DFT results

| Crystal | Symmetry | Case | Theory | Result | experimental value |
|---|---|---|---|---|---|
| IrTeCl | Pmmn | - | r²SCAN+rVV10 | density 8.38 g/cm3; cohesion energy 4.26 eV/atom; DOS at the Fermi level 0.055 per eV per atom | - |
| NaAsTe$_2$ | P2$_1$ | - | HSE06 with spin-orbit coupling | E$_g$,dir − E$_g$ (HSE06+SOC) 0.17 eV; SOC-induced band gap narrowing (HSE06) 0.19 eV | - |
| Li$_4$CrMn$_2$P$_3$ | C2/m | - | DFT-r2SCAN | V/N 15 Å³ per atom | - |
| Y2O2(O2) | C2/m | - | DFT-HSE06 | signed distance to the hull of all other phases (positive above) 27 meV atom⁻¹ | - |
| HfSiSe | P4/nmm | - | DFT-r2SCAN | density 8.20 g/cm3; signed distance to the hull of all other phases (positive above) -36 meV atom⁻¹; cohesion energy 5.62 eV/atom; DOS at the Fermi level 0.17 per eV per atom | density 8.65 g/cm³ (tetragonal, X-ray density) |
| O3-NaRhO2 | R-3m | -4.5% biaxial strain in the (0001) plane | WC | calculated lowest direct bandgap 1.323 eV | unstrained NaRhO2 (R-3m): band gap 1.8 eV (298 K, UV-vis diffuse reflectance) |
| MgTe | Pm$\bar{3}$n | - | DFT-PBE | density 2.95 g/cm3; signed distance to the hull of all other phases (positive above) 83 meV atom⁻¹; cohesion energy 2.76 eV/atom | MgTe (phase not stated): cohesive energy 2.86 eV per atom (heats of formation); MgTe (wurtzite, P63mc): density 3.85 g/cm³ |
| NbH | Cccm | - | DFT-PBEsol | electrical resistivity of a square nanowire 8 nm wide at room temperature 19.9 μΩ·cm; density × phonon-limited electrical resistivity at room temperature 67.0 μΩ cm g/cm³ | - |